LiRb2AsO4 (No. 36) by r2SCAN → refractive indices for light polarised (along a) 1.598, refractive indices for light polarised (along b) 1.596, refractive indices for light polarised (along c) 1.602
PtPdSe2 (No. 47) by HSE06 → theoretical band gap 0.12 eV
ZnLiSbO4 (No. 82) by HSE06 → theoretical band gap 3.92 eV
EuRbS2 (No. 166) by r2SCAN+rVV10 → bulk modulus 41 GPa
Hf3S (Cmcm) by r2SCAN → resistivity times mean free path along worst axis 27.1 ×10⁻¹⁶ Ω m²
PdSrS2 (No. 63) by r2SCAN → quadrupole coupling size (S) 20.4 MHz, highest NQR line (S) 10.3 MHz
Se (Cc) by r2SCAN+rVV10 shifted to the HSE06 gap → refractive index at long wavelengths 3.23, electronic permittivity 10.4, refractive index at 589 nm 4.20, birefringence at long wavelengths 1.012, birefringence at 589 nm 1.413, onset of direct absorption at 1 per μm 1.44 eV; vs expt.: Se (amorphous): electronic permittivity 6.6 (298 K); Se (amorphous, glassy): refractive index 2.98 (at 589.3 nm); Se (trigonal, P3121): size of the birefringence 1.04
Ga8AgY2 (No. 123) by r2SCAN → width of hyperbolic range 0.00 eV, mean interband ε2 from 800 to 2500 nm 53
BaGeB2S6 (No. 1), holes by r2SCAN + spin-orbit coupling → highest power factor over relaxation time (300 K) 21 ×10¹⁰ W/(m K² s), highest power factor over relaxation time (600 K) 24 ×10¹⁰ W/(m K² s), highest power factor over relaxation time (900 K) 24 ×10¹⁰ W/(m K² s)
Pu3ScTl3S8 (No. 166) by r2SCAN+rVV10 → volume 27.2 Å³/atom
scheelite-type VLuO4(101) (No. 88), 13.5 Å thin film by HSE12s → theoretical smallest direct gap 4.849 eV; vs expt.: VLuO4 (I41/amd): optical gap 3.76 eV (at an unstated temperature, by optical absorption, on a single crystal)
TaLu3O7 (No. 20), electrons by r2SCAN + spin-orbit coupling → Seebeck coefficient at 600 K (doping 1e+18 per cm³) -725 μV/K, Seebeck coefficient at 600 K (doping 1e+19 per cm³) -527 μV/K, Seebeck coefficient at 600 K (doping 1e+20 per cm³) -332 μV/K, Seebeck coefficient at 600 K (doping 1e+21 per cm³) -155 μV/K
Zn2TeO3Cl2 (No. 56) by HSE06 → theoretical layer band gap 5.13 eV
Mo15Sn2S19 (No. 176) by r2SCAN → theoretical band gap with spin-orbit coupling 0.00 eV
LaPtGa (Pnma) by r2SCAN → vibrational free energy (50 K) 19 meV/atom, vibrational free energy (100 K) 12 meV/atom, vibrational free energy (200 K) -17 meV/atom, vibrational free energy (298 K) -57 meV/atom, vibrational free energy (600 K) -225 meV/atom, vibrational free energy (1000 K) -507 meV/atom
PdCaSrSi3 (No. 69) by r2SCAN → permittivity at 633 nm (ε1) 2.7, permittivity at 633 nm (ε2) 12
Si2BP (No. 33), wavelength: 580, thickness: 600, diameter: 10, bias: 0.5, gap: HSE06, bands: semilocal by HSE06, without spin-orbit coupling → theoretical band gap in the photodiode 1.09 eV
PrTiGe (P4/nmm) by PBEsol → net magnetic moment 0.75 μB/atom
Zr2HfSe6 (No. 163) by optB86b-vdW (remark: doubtful: it includes the strain energy of another functional's geometry) → formation energy -1.36 eV/atom
ordered CsSrSb0.5As0.5 (No. 99) by sX-LDA → theoretical smallest direct gap 1.348 eV
Ruddlesden-Popper ZrBa2O4, under biaxial strain of -1.5% in the (001) plane by HSE06 → lowest optical phonon at the zone centre (negative if imaginary) 84.88 cm⁻¹
Bi3AuZr5 (No. 193) by r2SCAN → unscreened plasma energy of free electrons 2.71 eV, least unscreened plasma energy over polarisations 2.14 eV, lowest plasmon 16.16 eV, sunlight absorbed by an opaque piece 46 %, daylight through a 10 nm film 28 %, width of hyperbolic range 0.00 eV
Sn2NbZr3C2 (No. 156) by r2SCAN → formation energy -0.77 eV/atom
Pt2PdNi2 (No. 12) by r2SCAN → plasma frequency 5.10 eV, rms Fermi velocity 3.94 ×10⁵ m/s, resistivity times mean free path 9.12 ×10⁻¹⁶ Ω m², lowest plasma frequency 4.89 eV, highest plasma frequency 5.33 eV, resistivity times mean free path along best axis 8.41 ×10⁻¹⁶ Ω m²